r²SCAN+rVV10 gives AlSnAsO4 (Pnnm) (non-spin-polarized) a ρ_calc of 5.18 g/cc and an atomisation energy per atom of 5.19 eV atom⁻¹. r²SCAN predicts that CdZn2(BO3)2 (P1) has an effective mass of electrons of 0.42 m₀. r²SCAN+rVV10 predicts that Rb2RhCl6 (Fm-3m) has a bare conduction-electron plasma energy Ep of 1.26 eV, a first (lowest) plasmon energy of 0.64 eV, an energy width of the transparent range above the plasmon of 2.22 eV, a solar absorptivity of the opaque material of 87 %, a daylight transmittance of a 10 nm film of 95 % and an absorptive part ε2 of the interband dielectric function averaged from 800 to 2500 nm of 0.35. r²SCAN predicts that KNa2ZnF6 (P2_1/c) has a magnitude of the Na quadrupole coupling constant of 2.18 MHz, a highest nuclear quadrupole resonance frequency of sodium of 1.25 MHz, a principal component of the electric field gradient at the zinc site of -10.1 ×10²¹ V/m², an EFG asymmetry (Zn) of 0.72, a magnitude of the Zn quadrupole coupling constant of 29.7 MHz and a highest nuclear quadrupole resonance frequency of zinc of 8.21 MHz. r²SCAN gives Zr5CoPt2 (Pbam) a DOS at the Fermi level (SOC included) of 0.81 per eV per atom and a cohesive energy Ec including the spin-orbit interaction of 6.00 eV atom⁻¹. r²SCAN+U shifted to the HSE06 gap gives NiSeO2 (P1) a calculated absorption threshold measured from the band-gap energy of 0.24 eV, an optical absorption edge at 10 μm⁻¹ (direct transitions only) of 2.75 eV, a 589 nm absorption coefficient due to k-conserving transitions of 0.00 per μm and an ideal solar cell efficiency for a 0.5 μm thick absorber with direct absorption only of 10.4 %. revM11 predicts that SrClI (P4/nmm) (on the lattice of SrBrI) has a calculated band gap of 9.24 eV. r²SCAN+U gives RbLiUCl5 (C2/c) an E above hull of 51 meV atom⁻¹ and a ρ_calc of 3.24 g/cc. r²SCAN+rVV10 predicts that K2HgSnS4 (C2) has an E above hull of 0.0 meV atom⁻¹, an atomisation energy per atom of 3.19 eV atom⁻¹, a ρ_calc of 4.07 g/cc and an E_form (SOC) of -0.893 eV atom⁻¹. r²SCAN gives BaRh2Ge2 (Fddd) a plasma energy of 3.13 eV, a root-mean-square Fermi velocity of 3.94 ×10⁵ m/s, a resistivity–mean free path product (ρλ) of 21.2 ×10⁻¹⁶ Ω m², a min. plasma freq. of 2.52 eV, a Drude plasma energy (maximum over directions) of 3.49 eV and a product of bulk resistivity and mean free path (ρ0λ) along the optimal axis of 17.8 ×10⁻¹⁶ Ω m². r²SCAN predicts that HfPd4Pt4 (I4/mmm) has an ε′(633 nm) of -6.0 and an imaginary part of the dielectric function at 633 nm of 23. r²SCAN gives MgP2 (Cmce) a B/G of 1.53, a longitudinal elastic wave velocity (vl) of 7.06 km/s, a transverse elastic wave velocity vt of 4.17 km/s, an average sound velocity of 4.62 km/s, a Debye temperature TD of 518 K and a κL,min of 1.2 W/m·K. r²SCAN+rVV10 shifted to the HSE06 gap predicts that CaN2Cl2 (C2/m) has a static index of refraction (electronic only) of 1.55, a high-frequency dielectric constant ε∞ of 2.40, a real part of the complex refractive index at 589 nm of 1.57, an optical anisotropy Δn in the long-wavelength limit of 0.084, an optical anisotropy Δn (589 nm) of 0.087 and an Abbe's number of 52. GGA-PBEsol predicts that the ScZr3N(310) surface (Pm-3m) has a surface energy σ of 1.97 J/m^2. r²SCAN+rVV10 predicts that SrSn2Se5 (Pbam) has a bulk modulus B0 of 44 GPa. r²SCAN gives MgZnS2 (P3m1) (at 600 K) a κph of 7.6 W/m·K, a lattice thermal conductivity without isotope scattering of 7.8 W/m·K, a phonon thermal conductivity κph in grains of size 100 nm of 4.7 W/m·K, a phonon thermal diffusivity of 4.0 mm²/s, an isochoric heat capacity Cv of 1.90 MJ/(m³ K) and a heat-capacity-weighted anharmonic phonon linewidth as a percentage of frequency of 2.7. r²SCAN+SOC gives InP5 (Pmc2_1) (remark: The undoped crystal's own electrons and holes change the coefficient by 10 μV/K or more up to 10¹⁸ per cm³ at 600 K and up to 10¹⁹ at 900 K, and the second set's often at heavier doping and lower temperature too. Those values hang on the gap, and on giving electrons and holes the same relaxation time. r2SCAN usually makes a gap too narrow. HSE06 gives these bands a gap of 0.90 eV) a ratio of c-axis electrical conductivity to relaxation time at room temperature without doping of 7.5e-06 ×10¹⁸ per Ω m s, a ratio of c-axis electrical conductivity to relaxation time at 600 K without doping of 0.014 ×10¹⁸ per Ω m s and a ratio of c-axis electrical conductivity to relaxation time at 900 K without doping of 0.24 ×10¹⁸ per Ω m s. HSE gives YCu2O4 (C2/c) an enthalpy of formation of -1.73 eV atom⁻¹. r²SCAN predicts that Sc2Mg3Ag (Pmm2) has a Bader volume averaged over Sc sites of 17.3 Å3, a Bader volume averaged over Mg sites of 14.2 Å3 and a Bader volume averaged over Ag sites of 37.9 Å3. HSE06+SOC predicts that ordered Mg0.25Cd0.75O (Cmmm) has a Seebeck coefficient α at 900 K without doping of -377 μV K⁻¹. r²SCAN predicts that RbPb2Ta3O10 (P4/mmm) has a DOS effective mass md* of the conduction band of 0.89 m₀, a 300 K effective density of conduction-band states NC of 2.1e+19 cm⁻³, a gap to the next-higher conduction band of 0.21 eV, a hole effective mass of 0.78 m₀, a hole DOS effective mass of 1.8 m₀ and a 300 K effective density of valence-band states NV of 6.2e+19 cm⁻³. optB88-vdW predicts that antifluorite Be2C has a mean atomic volume of 6.7 Å³ per atom. In the lab, it shows a volume of 6.77 Å³/atom (diffraction). r²SCAN gives La3Pd8Cu (R3m) a shortest Pd–Pd distance of 2.70 Å, a Pd–Cu nearest-neighbor distance of 2.75 Å and a La–Pd nearest-neighbor distance of 2.98 Å. r²SCAN gives Ca2MgP2 (Cmc2_1) a largest electro-optic tensor element rij of 1.59 pm/V, a largest product of the cubed refractive index and the Pockels coefficient of 30.0 pm/V and a largest electro-optic n³r normalised to the permittivity along the field of 2.08 pm/V. r²SCAN gives CrFe6Ge (Pm-3) a principal component of the electric field gradient at the chromium site of 0.00 ×10²¹ V/m², a principal component of the electric field gradient at the iron site of -7.00 ×10²¹ V/m², an EFG asymmetry (Fe) of 0.25 and a principal component of the electric field gradient at the germanium site of 0.00 ×10²¹ V/m². r²SCAN+rVV10 with HSE06 band edges gives the BaCO3(100)/InSe(0001) [P6_3/mmc] interface a VBO (BaCO3 relative to InSe) of -1.04 eV and a CBO (BaCO3 relative to InSe) of 4.10 eV. r²SCAN gives Nb5GaSi2 (I4/mcm) an ε′(633 nm) of 3.3 and an imaginary part of the dielectric function at 633 nm of 25. HSE gives epsilon-Cu3Sn (Pmmn) a N(E) within ~0.4 eV of EF of 0.214 states/eV per atom. PET-MAD-S 1.6 (machine-learned potential) predicts that Pd9CdIn2 (P-3m1) has an aggregate shear-wave velocity VS of 1.915 km/s and an elastic-constant Debye temperature TD of 255.1 K. r²SCAN predicts that LiBaH3 (Pm-3m) (at 300 K) has a median mean free path Λ of thermal energy carriers of 59 nm, a median group velocity of heat-carrying phonons of 2.5 km/s and a median τph (heat carriers) of 25 ps. WC gives chalcopyrite CuGaSe2 (I-42d) (-1.6% uniaxial strain along [100]) (remark: doubtful: the gap is so narrow that the bands may be crossed or inverted) a calculated lowest direct bandgap of 0.113 eV. Experiment gives unstrained CuGaSe2 (I-42d) a band gap of 1.63 eV. r²SCAN predicts that CsMgScF6 (Imma) has a G of 32.4 GPa, an E-modulus of 80.1 GPa, a Poisson's coefficient ν of 0.24, a ρ_calc of 3.57 g/cc, a bulk modulus of elasticity of 50.2 GPa and an A^U of 0.05.